Computed values

- ordered Hg0.6Zn0.4Se [R3m]: Stillinger-Weber (force field) volume 25.8 Å³/atom
- Na4AuIBrCl [P2/m], -0.8% uniaxial strain along [001]: LDA volume 24.6 Å³/atom
- NaSbO2 [C2/c]: r²SCAN volume 15.5 Å³/atom
- AuFeSr2S4 [Pmm2]: r²SCAN volume 25.1 Å³/atom
- C6H12N2O8 [P-1]: rVV10 volume 8.8 Å³/atom [measured: volume = 8.99 Å³/atom (120 K, diffraction)]
- Al3As2Sb [I-4m2], +0.75% biaxial strain in the (110) plane: PET-OMat-S+D3(BJ) (machine-learned potential) volume 25.0 Å³/atom
- nickeline (NiAs) [P63/mmc], +1.5% biaxial strain in the (0001) plane: LDA volume 13.8 Å³/atom [measured: unstrained NiAs (P63/mmc): volume = 14.07 Å³/atom (diffraction)]
- Mg6SnSiNF [F-43m], -1.6% uniaxial strain along [111]: PBEsol volume 16.3 Å³/atom
- WCdCa2O6 [R3]: PBEsol volume 13.0 Å³/atom
- (H3O)Cl·2H2O [Cc]: r2SCAN+rVV10 volume 9.2 Å³/atom
- hexagonal GaS: r2SCAN+D3(BJ) volume 21.4 Å³/atom [measured: volume = 21.57 Å³/atom (diffraction)]
- VTi3N4 [Cmmm]: r²SCAN volume 9.4 Å³/atom
- NpUK2S6 [P21/c]: r2SCAN+rVV10 volume 26.6 Å³/atom
- Ir2CoScB2 [Cccm]: HSE06 volume 11.9 Å³/atom
- BeSiAs2 [Pna21]: r2SCAN+rVV10 volume 18.8 Å³/atom
- SbO2IF8 [P21/c], at 2 GPa: PET-MAD-S 1.6+D3(BJ) (machine-learned potential) volume 12.4 Å³/atom [measured: SbO2IF8 (P21/c) at ambient pressure: volume = 14.60 Å³/atom (diffraction)]
- BiSBr [P21/m]: MACE-MPA-0+D3(BJ) (machine-learned potential) volume 30.4 Å³/atom [measured: BiSBr (Pnma): volume = 26.00 Å³/atom (diffraction)]
- Ti6O [P-31m]: r²SCAN volume 15.2 Å³/atom [measured: volume = 15.43 Å³/atom (diffraction)]
- LiTl(NO3)2 [C2/c]: r²SCAN volume 13.1 Å³/atom
- Ir3Si2 [P-3m1], (0001)-plane biaxial strain: +2%: r²SCAN volume 14.4 Å³/atom
- Ni6Gd3Si2 [Im-3m]: r²SCAN volume 15.3 Å³/atom
- PdV8 [I4/mmm], pressurized to 3 GPa: r²SCAN volume 13.2 Å³/atom
- GaSi [F-43m]: r²SCAN volume 21.9 Å³/atom
- PbS [Amm2], (001)-plane biaxial strain: +1%: r²SCAN volume 31.1 Å³/atom [measured: unstrained PbS (Fm-3m): volume = 25.98 Å³/atom (200 K, diffraction)]
- C8H5ClN2O [P21/c]: r2SCAN+rVV10 volume 10.3 Å³/atom
- Bi2Sr3Se6 [R-3m], +2.4% strain applied along the [1-100] axis: MACE-MPA-0+D3(BJ) (machine-learned potential) volume 29.6 Å³/atom
- trogtalite (CoSe2): revPBE volume 17.1 Å³/atom [measured: volume = 16.76 Å³/atom (diffraction)]
- KHS [Cmcm]: r²SCAN volume 22.7 Å³/atom
- TiAgNa2F8 [Cmmm]: r²SCAN volume 13.9 Å³/atom
- CaAl3GaO7 [C2/c], random substitutional alloy: r²SCAN volume 12.7 Å³/atom
- MgLiSb [P42/mmc]: r2SCAN+rVV10 volume 24.1 Å³/atom
- AuCaAs [P-6m2], +1.5% strain applied along the [1-100] axis: HSE06 volume 23.1 Å³/atom